{"formula": "LiIr2Si (lithium iridium silicide)", "sg": "Fm-3m, #225", "xc": "the RPA on formation and cohesion (on r2SCAN's orbitals)", "cohesive energy by the RPA [eV per atom]": 5.76, "formation energy by the RPA [eV per atom]": -0.66}
{"formula": "orthorhombic SiSr2", "xc": "the RPA on formation and cohesion (on r2SCAN's orbitals)", "cohesive energy by the RPA [eV per atom]": 2.95, "formation energy by the RPA [eV per atom]": -0.44, "experiment": "formation enthalpy = -119.1 kJ/mol, or -0.4115 eV/atom (powder, 298 K, Knudsen effusion mass spectrometry and weight loss)"}
{"formula": "Mg3O6Te", "sg": "R-3, #148", "xc": "the RPA on formation and cohesion (on r2SCAN's orbitals)", "cohesive energy by the RPA [eV per atom]": 4.52, "formation energy by the RPA [eV per atom]": -2.42}
{"formula": "intermetallic Mn7Fe", "sg": "Im-3m, #229", "xc": "the RPA on formation and cohesion (on r2SCAN's orbitals)", "cohesive energy by the RPA [eV per atom]": 2.59}